Simulation summary

We ran r²SCAN+U on tetragonal Sr2CoFeO6 (strontium cobalt iron oxide) (P4_2/mnm) and found that its volume is 11.4 Å^3/atom.
We ran r²SCAN+rVV10 on tetragonal CaBiO2Cl (P4mm) and found that its volume is 20.9 Å^3/atom.
When tetragonal La2CdSe4 (lanthanum cadmium selenide) (I-42d) is calculated with r²SCAN+rVV10, the volume is 26.1 Å^3/atom.
We ran r²SCAN on orthorhombic CoRuO4 (cobalt ruthenium oxide) (Cmmm) and found that its volume is 9.5 Å^3/atom.
When Tl3TaS4 (P-43m) is calculated with r²SCAN, the volume is 35.9 Å^3/atom. Measurements on Tl3TaS4 (I-43m) find a volume of 28.20 Å³/atom (diffraction).
We ran LDA on PbFCl-type BaFI and found that its volume is 26.7 Å^3/atom. When it is measured, the volume is 28.74 Å³/atom (diffraction).
When orthorhombic NbO2I (Ama2) is calculated with rev-vdW-DF2, the volume is 19.4 Å^3/atom.
We ran PET-OMat-S (machine-learned potential) on cubic SrF2 (Fm-3m) (-1.2% biaxial strain in the (001) plane) and found that its volume is 16.6 Å^3/atom. Experiment gives unstrained SrF2 (Fm-3m) a volume of 16.26 Å³/atom (diffraction).
When NaMnCl4 (Fdd2) is calculated with r²SCAN, the volume is 24.1 Å^3/atom.
We ran rev-vdW-DF2 on HfGeTe4 (Cmc21) and found that its volume is 29.4 Å^3/atom. Experimentally, HfGeTe4 (Cmc21) has a volume of 29.03 Å³/atom (290 K, diffraction).
We ran PBE on cubic KLaTe2 (potassium lanthanum telluride) (Fd-3m) and found that its volume is 39.3 Å^3/atom. Experiment gives KLaTe2 (R-3m) a volume of 38.36 Å³/atom (diffraction).
When hexagonal Ta4NbAs2P3 (P6_3/mmc) is calculated with r²SCAN, the volume is 16.4 Å^3/atom.
We ran r²SCAN on tetragonal Na5Mg2Sb6 (sodium magnesium antimonide) (P4mm) (no spin) and found that its volume is 28.2 Å^3/atom.
We ran r²SCAN on Th3Co2IrBe3 (P-62m) and found that its volume is 17.4 Å^3/atom.
When orthorhombic CaCo2BeB2 (calcium cobalt beryllium boride) (Cmmm) is calculated with r²SCAN, the volume is 10.5 Å^3/atom.
When NbRu2Al (Fm-3m) is calculated with LDA, the volume is 14.0 Å^3/atom. In the lab, it shows a volume of 14.43 Å³/atom (diffraction).
We ran PBEsol on cubic ordered Mo0.75W0.25 (Fm-3m) and found that its volume is 15.4 Å^3/atom.
When vacancy-ordered double perovskite Cs2TeI6 is calculated with SevenNet-l3i5 (machine-learned potential), the volume is 49.3 Å^3/atom.
When orthorhombic MgZnSSe (Pmm2) is calculated with PET-OMat-S (machine-learned potential), the volume is 23.4 Å^3/atom.
When Na5AuBi2 (P-6m2) is calculated with r²SCAN+rVV10, the volume is 27.6 Å^3/atom.
When orthorhombic Na2AuBi intermetallic (Cmcm) is calculated with r²SCAN+rVV10, the volume is 25.9 Å^3/atom.
We ran r²SCAN+rVV10 on trigonal NaOsAlH6 (sodium osmium aluminum hydride) (P312) and found that its volume is 9.8 Å^3/atom.
When BaCS3 (R3m) is calculated with r²SCAN+rVV10, the volume is 22.8 Å^3/atom.
We ran r²SCAN+rVV10 on CsTaCl6 (R-3) and found that its volume is 28.2 Å^3/atom.
We ran PBE on KLiSe (P4/nmm) and found that its volume is 24.9 Å^3/atom. When it is measured, the volume is 24.62 Å³/atom (diffraction).
When tetragonal ThTiO4 (thorium titanium oxide) (I4_1/a) is calculated with HSE06, the volume is 13.0 Å^3/atom.
When cubic LaPb3Te4 (lanthanum lead telluride) (Pm-3m) is calculated with rev-vdW-DF2, the volume is 35.8 Å^3/atom.
When orthorhombic Sr2Ta2O7 (strontium tantalum oxide) (Cmcm) is calculated with r²SCAN, the volume is 14.0 Å^3/atom. In the lab, Sr2Ta2O7 (Cmc21) shows a volume of 13.84 Å³/atom (diffraction).
When Cs3KAg2Sb2 (Pm) is calculated with PBE, the volume is 41.9 Å^3/atom.
We ran r²SCAN+rVV10 on triclinic LiSiO(OH)3 (P1) and found that its volume is 9.1 Å^3/atom.
When perovskite YTiO3 (Pnma) is calculated with r²SCAN+U, the volume is 11.6 Å^3/atom. When it is measured, the volume is 11.47 Å³/atom (127 K, diffraction).
When L21 Co2FeSn is calculated with r²SCAN, the volume is 13.2 Å^3/atom.